| Crystal | Space group | Case | Method | Remark | Highest phonon wavenumber at q = 0 (without LO–TO splitting) [1/cm] | experiment |
|---|---|---|---|---|---|---|
| BaPdP | P6_3/mmc | - | r2SCAN | without LO-TO splitting | 265 | - |
| Ba3Sc2ZrO9 | P-3m1 | (11-20) biaxial strain, ε∥ = +4.5%, ε⊥ = 0 | PBEsol | without LO-TO splitting | 620 | - |
| Ba3Y2MoO9 | C2/c | - | r2SCAN | without LO-TO splitting | 782 | - |
| V9Ti2Re | Cmmm | +3% biaxial strain in the (010) plane | PET-OMat-S (machine-learned potential) | without LO-TO splitting | 265 | - |
| ordered ZrTiGe0.5Si0.5 | P4mm | +2% (001) biaxial strain | r2SCAN | without LO-TO splitting | 339 | - |
| Pd3Zn2Al | Cmmm | - | r2SCAN | without LO-TO splitting | 292 | - |
| BaTiO3 | R-3 | in the unit cell of BaZrO3 | r2SCAN | without LO-TO splitting | 665 | unstrained BaTiO3 (P4mm): highest zone-centre phonon = 515 cm⁻¹ (single crystal, Raman) |
| YCdNS | R-3m | in the unit cell of YZnNS | r2SCAN+D3(BJ) | without LO-TO splitting | 381 | - |
| ordered Cs0.5K0.5HI2 | I422 | - | PBEsol | doubtful: two programs disagree under PBEsol; without LO-TO splitting | 899 | - |
| Ba2Bi2O2S3 | C2/m | - | r2SCAN+rVV10 | without LO-TO splitting | 569 | - |
| HfZr4Cu | P4/mmm | in the unit cell of HfZr4Ag | HSE06 | without LO-TO splitting | 170 | - |
| InAl4BiSb4 | Cm | - | PET-MAD-S 1.6+D3(BJ) (machine-learned potential) | without LO-TO splitting | 318 | - |
| LaMgPO | R-3m | - | MACE-MPA-0 (machine-learned potential) | without LO-TO splitting | 435 | - |
| α-Zn3P2 | - | - | r2SCAN | without LO-TO splitting | 357 | highest zone-centre phonon = 363 cm⁻¹ (single crystal, 295 K, polarised Raman scattering) |
| Ba3Al2GeSi | Imm2 | - | PBEsol | without LO-TO splitting | 359 | - |
| Ir3PtSn8 | Pm-3m | - | HSE06 | without LO-TO splitting | 182 | - |
| PtPbS2Se | C2/m | in the unit cell of PtGeS2Se | rVV10 | doubtful: a control may not isolate what it is meant to, or may not be quite as described; without LO-TO splitting | 357 | - |
| Cs2NaGaH6 | Fm-3m | in the unit cell of Cs2NaInH6 | LDA | without LO-TO splitting | 1331 | - |
| Ba3Fe2TiO9 | P6_3mc | - | r2SCAN+U | without LO-TO splitting | 767 | - |
| ScTe | P6_3/mmc | under an applied pressure of 4.5 GPa | HSE06 | without LO-TO splitting | 251 | - |
| NH4BePO4 | Pna21 | - | r2SCAN | without LO-TO splitting | 3416 | - |
| NbAgSi2 | P4/nmm | - | PET-OMat-S (machine-learned potential) | without LO-TO splitting | 338 | - |
| Sc3NbN4 | Cmmm | - | PBEsol | without LO-TO splitting | 613 | - |
| Sn5Si2C | P3m1 | under an applied pressure of 2 GPa | r2SCAN | without LO-TO splitting | 702 | - |
| Ba3Mn2HfO9 | P63/mmc | - | r2SCAN+U | without LO-TO splitting | 788 | - |
| ZrAgIn | F-43m | - | GAM | without LO-TO splitting | 168 | - |
| Li2ZnSiTe4 | I-42m | - | optB88-vdW | without LO-TO splitting | 372 | - |
| hcp Ar | - | under an applied pressure of 4 GPa | HSE06+D3 | without LO-TO splitting | 152 | - |
| LiPa3O8 | Pm-3m | - | HSE06 | without LO-TO splitting | 698 | - |
| HgZn3SeTe3 | Pmm2 | +2.25% shear strain between [100] and [010] | r2SCAN | without LO-TO splitting | 191 | - |
| Na3BiO4 | P2/c | - | r2SCAN | without LO-TO splitting | 583 | - |
| Mg2AlBiO6 | R3 | - | r2SCAN | without LO-TO splitting | 637 | - |